First-principles data

Q: What does r²SCAN give for YCu₅Ga₂ [Immm, #71]?
A: The electron occupation of the 4p subshell per gallium atom is 2.7 and the barycentre of the filled part of the Ga 4p band referenced to the Fermi energy is -3.07 eV.

Task: estimate the r²SCAN result for Cu₃O₂(AsO₄) [Cmc2₁, #36].
Answer: cell volume per atom 12.2 Å³ per atom

Task: estimate the GGA-PBEsol result for NaAg₂InCl₆ [R3, #146] (-1.5% biaxial strain in the (0001) plane).
Answer: theoretical E_g^dir 1.583 eV

Q: What does r²SCAN give for K₄CuMg₃F₁₂ [Im3̄m, #229]?
A: The on-site magnetic moment m_Cu is 0.80 μB.

Task: estimate the GGA-PBEsol result for Mo₂Co [I4/mcm, #140] (on the lattice of Ta2Co).
Answer: (ρλ)_c 8.296 10⁻¹⁶ Ω m²

Q: What does r²SCAN+rVV10 give for Sn5Sb4Se [I4/mmm]?
A: The compression modulus is 60 GPa.

Q: What does r²SCAN give for LaAgCu₂F₈ [I4̄, #82]?
A: The ΔE_hull is 92 meV atom⁻¹, the E_coh is 4.33 eV/atom and the crystal density is 5.29 g cm⁻³.

Q: What does r²SCAN give for NbNi₃Ga₂ [P4/mmm, #123]?
A: The NN Ni–Ga separation is 2.44 Å and the NN Nb–Ni separation is 2.72 Å.

Task: estimate the rVV10 result for C₂N₂S [Pbca, #61].
Answer: cell volume per atom 16.9 Å³ per atom
Measurements on it find a volume of 18.88 Å³/atom (diffraction).

Task: estimate the r²SCAN result for Gd₂Fe₂I [P6₃/mmc, #194].
Answer: cell volume per atom 24.8 Å³ per atom

Q: What does r²SCAN+rVV10 give for C₁₂H₁₀N₄O₂ [C2/c, #15]?
A: The NN H–N separation is 1.02 Å, the NN C–H separation is 1.08 Å, the NN C–O separation is 1.23 Å and the NN C–N separation is 1.33 Å.

Q: What does r²SCAN+SOC give for n-type conduction in CaYCuSe₂S [Cmcm, #63]?
A: The maximum PF/τ at 300 K is 4.2 ×10¹⁰ W/(m K² s), the maximum PF/τ at 600 K is 12 ×10¹⁰ W/(m K² s) and the maximum PF/τ at 900 K is 21 ×10¹⁰ W/(m K² s).

Task: estimate the r²SCAN+rVV10 result for Na₂Pd(OH)₆ [P3̄, #147].
Answer: electric field gradient V_zz at Na 0.77 ×10²¹ V/m², sodium electric field gradient (EFG) asymmetry parameter 0.00, Na quadrupolar coupling constant C_Q (absolute value) 1.94 MHz, highest zero-field quadrupole resonance frequency of the Na nuclei 0.969 MHz, electric field gradient V_zz at O -13.1 ×10²¹ V/m² and oxygen electric field gradient (EFG) asymmetry parameter 0.65

Q: What does GGA-PBEsol give for TiNbFe₃Pt₃ [Pmm2, #25] (1 + 1 superlattice)?
A: The magnetic moment is 0.56 μB per atom.

Task: estimate the r²SCAN result for alpha-diterbium trisulfide (at 600 K).
Answer: 50% quantile of the κ_L-weighted phonon frequency distribution for a 100 nm grain size 62 cm^-1 and 90% quantile of the κ_L-weighted phonon frequency distribution for a 100 nm grain size 129 cm^-1

Q: What does r²SCAN+rVV10 give for Mg₃TeSe₂ [Cc, #9]?
A: The mean on-site interatomic force constant (IFC) for Mg is 92 N/m, the mean on-site interatomic force constant (IFC) for Te is 102 N/m and the mean on-site interatomic force constant (IFC) for Se is 108 N/m.

Task: estimate the LDA result for the (110) surface of ZnBr2 [I-42d] (6.1 Å film) (remark: doubtful: it includes the strain energy of another functional's geometry).
Answer: surface energy γ 0.36 J m⁻²

Task: estimate the r²SCAN result for Pu2C3-type dicerium tricarbide (remark: One compound that might be among its lowest competing phases, Ce4C7 (structure by analogy, space group P2_1/c, with 44 atoms in its primitive cell), went uncalculated, so the energy above the hull may be too low).
Answer: ΔE_hull 0.0 meV atom⁻¹

Task: estimate the r²SCAN result for magnesium dititanate [Cmcm, #63].
Answer: second-order elastic constant C44 26.4 GPa, second-order elastic constant C55 93.9 GPa and second-order elastic constant C66 14.4 GPa

Task: estimate the r²SCAN result for ScPt₃Al₂ [P4/mmm, #123] (on the lattice of ScIr3Al2).
Answer: average DOS within approximately ±0.2 eV of the Fermi level 0.370 states/eV per atom, ħω_p (directional average) 6.807 eV, ħω_p,ab 7.498 eV, bare c-axis plasma frequency ω_p,c 5.152 eV, (ρλ)_avg over directions 9.350 10⁻¹⁶ Ω m² and product of resistivity and electron mean free path in the ab plane 7.564 10⁻¹⁶ Ω m²

Q: What does GGA-PBEsol give for HgZn₃SeTe₃ [Pmm2, #25]?
A: The lowest ω_opt(Γ) (< 0 if imaginary) is 26.83 cm^-1.

Q: What does PET-OMAD-S (machine-learned potential) give for In₂Al₃N₄As [R3m, #160]?
A: The lowest ω_opt(Γ) (< 0 if imaginary) is 17.46 cm^-1.

Q: What does r²SCAN+SOC give for holes in HgCrO4 [Cmcm]?
A: The thermopower at 600 K for a doping level of 1e+18 cm⁻³ is 734 uV/K, the thermopower at 600 K for a doping level of 1e+19 cm⁻³ is 536 uV/K, the thermopower at 600 K for a doping level of 1e+20 cm⁻³ is 344 uV/K and the thermopower at 600 K for a doping level of 1e+21 cm⁻³ is 177 uV/K.

Task: estimate the r²SCAN+rVV10 result for SnS2 [R-3m].
Answer: elastic compliance sum S11 + S12 at 0 K 6.24 1/TPa, elastic compliance constant s13 at T = 0 K -2.49 1/TPa and elastic compliance constant s33 at T = 0 K 39.0 1/TPa